DFT results

formula; symmetry; theory; remark; formation enthalpy [eV per atom]; observed
Fe2AlGe; Pm-3m; r2SCAN; -; 0.03; -
CaAg2CoF6; P21/c; r2SCAN+U; -; -2.42; -
Mn2Co; P-3m1; r2SCAN; -; -0.05; -
Mg12AgIn3; P4/mmm; r2SCAN; -; -0.10; -
Sn3Sb2Te; Fddd; r2SCAN+rVV10; -; -0.08; -
gamma-CsPbI3; Pnma; vdW-DF-cx; -; -1.02; formation enthalpy -538.9 kJ/mol (solution calorimetry in DMSO)
BaSb2O4; C2/m; r2SCAN+rVV10; -; -2.02; -
Ba3Cd4Ge2; C2/m; PET-MAD-S 1.6 (machine-learned potential); -; -0.49; -
Hf2Fe2Al; Immm; r2SCAN; -; -0.20; -
W2Mo4Co3Ru; Amm2; PBEsol; doubtful; 0.10; -
CGe3; P-4m2; HSE06; doubtful: it includes the strain energy of another functional's geometry; 0.57; -
Ni7Pt24Bi; Pm-3m; r2SCAN; -; -0.07; -